Simulation summary

compound	space group	system	experimental value	theory	remark	result
Cd2TeS	P-4m2	-	-	r2SCAN+rVV10	-	mean net atomic charge of Cd from Bader analysis 0.77 e; mean net atomic charge of Te from Bader analysis -0.61 e; mean net atomic charge of S from Bader analysis -0.93 e
monoclinic Al₂Si₂O₇	C2/m	-	-	DFT (r2SCAN)	-	volume 10 Å3/atom
orthorhombic intermetallic V₄WOs	Cmmm	-	-	DFT (r2SCAN)	-	DOS within ~0.2 eV of E_F 0.476 states/eV per atom
tetragonal Cd₄OF₆	P4₂/nmc	free carriers (electrons)	-	r2SCAN with spin–orbit coupling	-	Seebeck coefficient at room temperature and a carrier concentration of 1e+18 cm⁻³ -366 uV/K; Seebeck coefficient at room temperature and a carrier concentration of 1e+19 cm⁻³ -179 uV/K; Seebeck coefficient at room temperature and a carrier concentration of 1e+20 cm⁻³ -52 uV/K
hexagonal yttrium iridium germanide (YIr₆Ge₄)	P6̄m2	-	-	DFT (r2SCAN)	-	number of electrons in occupied 4p states per Ge atom 2.8; occupied Ge 4p band centre relative to E_F -4.84 eV
monoclinic C₅H₃BrOS	P2₁/c	-	volume = 13.64 Å³/atom (100 K, diffraction)	r2SCAN+rVV10	-	volume 13 Å3/atom
monoclinic K₃BP₂	C2/c	-	-	DFT (r2SCAN)	-	r2SCAN phonon thermal conductivity in the a direction at room temperature from Boltzmann transport theory 1.06 W/m-K; BTE-calculated b-direction phonon thermal conductivity κ_ph at room temperature in r2SCAN 0.74 W/m-K; c-axis lattice thermal conductivity at room temperature from the Boltzmann transport equation with r2SCAN 1.13 W/m-K; Λ at κ_cum/κ_L = 0.5 (r2SCAN phonon BTE, 300 K) 9.2 nm; isotopically pure average lattice thermal conductivity at room temperature (r2SCAN, BTE) 0.95 W/m-K; fractional four-phonon contribution to the inverse lifetime of heat-carrying phonons at room temperature from Boltzmann transport theory at the r2SCAN level 19.1 %
AlBiTe2	C2/c	-	-	hybrid DFT (HSE06)	-	E_f -0.3 eV/atom
trigonal magnesium manganese iodide (Mg₂MnI₆)	P3̄1m	-	-	r2SCAN+U+rVV10	-	computed bandgap energy 3.4 eV
monoclinic barium gallium oxide (Ba₄Ga₂O₇)	P2₁/c	Er_Ba center, 4e site, x = 0.25, y = 0.21, z = 0.96, in the growth limit that most favours the defect	-	r2SCAN with HSE06 band edges	-	ΔE_f(q = +1) with the Fermi energy at the VBM -2.38 eV; ΔE_f(q = -1) with the Fermi energy at the VBM 5.92 eV
YMn2O5	Pbam	-	-	r2SCAN+U	-	specific heat at constant volume at 298 K 0.525 kJ/(kg K)
orthorhombic calcium yttrium silver telluride (CaYAgTe₃)	Cmcm	-	-	r2SCAN+D3(BJ)-ATM	doubtful	low-frequency dielectric constant 19
Sr4Sb2Te	I-42d	temperature: 300, bands: hse06, carriers: electrons, doping: 19	-	perturbation theory (r2SCAN)	-	high-frequency dielectric constant used as input to AMSET 7.9
rhombohedral NpCsGe₂Br₈	R3̄	-	-	r2SCAN+rVV10	-	saturation magnetization 0.11 T
rhombohedral ScGeSbSe₄	R3m	+1.6% biaxial strain parallel to (0001), zero out-of-plane strain	-	r2SCAN+rVV10	-	strain-induced change in total energy 4.571 meV per atom; average of the two in-plane principal stresses (tension taken as positive) 1.824 GPa
film of pyrite-type PdAs₂(110) on fcc Cu(110), lattice match 4	-	-	-	r2SCAN+rVV10	-	work of separation per unit area 2.29 J m⁻²; shortest nearest-neighbour distance across the interface 2.28 Å; work function of PdAs₂ minus that of Cu 0.339 eV
β-Al2Te3	P21/c	-	Al2Te3 (hexagonal, P63mc): band gap = 2.2 eV	r2SCAN+rVV10	-	computed smallest direct gap including spin–orbit coupling (SOC) 2.05 eV
rhombohedral PdSiF₆	R3̄	-	-	DFT (r2SCAN)	-	average self-force constant of Pd 208 N/m; average self-force constant of Si 595 N/m; average self-force constant of F 188 N/m
Sr2Cu6P5	I4/mmm	-	-	DFT (r2SCAN)	-	average Bader volume per Sr atom 16.4 Å³; average Bader volume per Cu atom 12.8 Å³; average Bader volume per P atom 19.2 Å³
hexagonal intermetallic Ti₂CuAg₃	P6̄m2	-1.5% isotropic strain within the (112̄0) plane	-	DFT (r2SCAN)	-	lowest optical phonon frequency at Γ (imaginary shown as negative) 35.43 cm^-1
Zr on Ga2AsP(001)	-	-	-	DFT (r2SCAN)	-	interfacial energy -1.90 J m⁻²
Ca3VCl8	R-3m	-	-	r2SCAN+U+rVV10	-	hull distance 41 meV per atom; theoretical density 2.42 g cm⁻³
tetragonal sodium indium gallium telluride (Na₂InGaTe₄)	I4̄	-	-	r2SCAN with spin–orbit coupling	-	valence-band spin splitting 14 meV; valence-band spin-splitting strength α_v 0.28 eV Å; spin-orbit-induced spin splitting in the conduction band 0.00 meV
tetragonal copper indium tin selenide (CuInSnSe₄)	I4̄	-	-	hybrid DFT (HSE06)	-	computed minimum direct band gap 1.31 eV